Calculated properties

We ran r2SCAN on HfLa2CaO6 [R3] (remark: without LO-TO splitting) and found that its highest Γ-point phonon frequency is 667 1/cm.
When MoAg2BaS4 [I222] is calculated with HSE06 (remark: not the ground state; without LO-TO splitting), the highest Γ-point phonon frequency is 381 1/cm.
We ran PET-OMat-S+D3(BJ) (machine-learned potential) on C2Cl4S2 [P21/c] (at p = 3 GPa) (remark: without LO-TO splitting) and found that its highest Γ-point phonon frequency is 830 1/cm.
When O [Cmme] is calculated with HSE06+D3 (remark: without LO-TO splitting), the highest Γ-point phonon frequency is 1720 1/cm.
We ran PBEsol on MoLaN3 [Pmc21] (uniaxial strain ∥ [010]: +0.8%) (remark: without LO-TO splitting) and found that its highest Γ-point phonon frequency is 908 1/cm.
We ran SevenNet-l3i5 (machine-learned potential) on InZrNbC [P-3m1] (remark: without LO-TO splitting) and found that its highest Γ-point phonon frequency is 530 1/cm.
When Al5CuS8 [F-43m] is calculated with r2SCAN (remark: without LO-TO splitting), the highest Γ-point phonon frequency is 459 1/cm.
When SnLi2Na2O4 [C2/m] is calculated with PBEsol (remark: without LO-TO splitting), the highest Γ-point phonon frequency is 586 1/cm.
We ran HSE06+D3 on AlS [P63/mmc] (at p = 3 GPa) (remark: without LO-TO splitting) and found that its highest Γ-point phonon frequency is 528 1/cm.
When HgCu2SiSeTe3 [Cm] (uniaxial strain ∥ [100]: -2.4%) is calculated with PET-OMAD-S (machine-learned potential) (remark: without LO-TO splitting), the highest Γ-point phonon frequency is 368 1/cm.
We ran r2SCAN+U on GaNiLa2O6 [C2/m] (remark: has imaginary modes; without LO-TO splitting) and found that its highest Γ-point phonon frequency is 680 1/cm.
We ran r2SCAN on CdNa6O4 [P42/nmc] (remark: without LO-TO splitting) and found that its highest Γ-point phonon frequency is 491 1/cm.
When Zr3S4Se2 [P3m1] is calculated with r2SCAN+rVV10 (remark: without LO-TO splitting), the highest Γ-point phonon frequency is 340 1/cm.
We ran HSE06 on AuRhLa2 [R3m] (remark: without LO-TO splitting) and found that its highest Γ-point phonon frequency is 135 1/cm.
When K2Li2HfSe4 [C2/m] is calculated with r2SCAN (remark: without LO-TO splitting), the highest Γ-point phonon frequency is 429 1/cm.
When Hg3CdO4 [Pm] (biaxially strained by +2% in the (010) plane, cell otherwise fixed) is calculated with PET-MAD-S 1.6+D3(BJ) (machine-learned potential) (remark: without LO-TO splitting), the highest Γ-point phonon frequency is 575 1/cm.
When V3S2 [I4/mmm] is calculated with vdW-DF2 (remark: without LO-TO splitting), the highest Γ-point phonon frequency is 372 1/cm.
When TiCuO3 [P-1] is calculated with HSEsol (remark: without LO-TO splitting), the highest Γ-point phonon frequency is 770 1/cm.
When NbTa2CN2 [Pm] (under +3% shear between [100] and [010]) is calculated with r2SCAN (remark: without LO-TO splitting), the highest Γ-point phonon frequency is 734 1/cm.
We ran PBEsol on B3 LiCl (remark: without LO-TO splitting) and found that its highest Γ-point phonon frequency is 326 1/cm. In experiments on LiCl (Fm-3m), the highest zone-centre phonon is 201 cm⁻¹ (film, far-infrared transmission).
We ran PBEsol on RhZr2P [Amm2] (remark: without LO-TO splitting) and found that its highest Γ-point phonon frequency is 338 1/cm.
When epsilon-InSe [P-6m2] (+1.6% uniaxial strain along [0001]) is calculated with r2SCAN+D3(BJ) (remark: without LO-TO splitting), the highest Γ-point phonon frequency is 229 1/cm. In experiments on unstrained InSe (P-6m2), the highest zone-centre phonon is 226 cm⁻¹ (Raman scattering).
We ran r2SCAN on AlZnLiS3 [Cc] (remark: without LO-TO splitting) and found that its highest Γ-point phonon frequency is 474 1/cm.
When AgCaO2 [P4/mmm] (in the SrAgO2 lattice) is calculated with MACE-MPA-0 (machine-learned potential) (remark: without LO-TO splitting), the highest Γ-point phonon frequency is 523 1/cm.
When Pt9MgAl2 [P-3m1] is calculated with PBEsol (remark: without LO-TO splitting), the highest Γ-point phonon frequency is 294 1/cm.
We ran r2SCAN on Ruddlesden-Popper SnBa2O4 (remark: without LO-TO splitting) and found that its highest Γ-point phonon frequency is 604 1/cm.
When Lu2AsBi [R-3m] is calculated with PBEsol (remark: without LO-TO splitting), the highest Γ-point phonon frequency is 171 1/cm.
We ran PET-OMAD-S (machine-learned potential) on InGeSb [P213] (remark: without LO-TO splitting) and found that its highest Γ-point phonon frequency is 170 1/cm.
We ran r2SCAN on Al2In3PSb4 [R3m] (+1% (0001) biaxial strain) (remark: without LO-TO splitting) and found that its highest Γ-point phonon frequency is 414 1/cm.
We ran PBEsol on Mg3ZnSe2Te2 [R3m] (remark: without LO-TO splitting) and found that its highest Γ-point phonon frequency is 313 1/cm.
We ran r2SCAN on AuTiZr2 [P4/mmm] (+0.8% (100) biaxial strain) (remark: without LO-TO splitting) and found that its highest Γ-point phonon frequency is 233 1/cm.
We ran MACE-MPA-0 (machine-learned potential) on LaScO3 [Imma] (remark: without LO-TO splitting) and found that its highest Γ-point phonon frequency is 653 1/cm.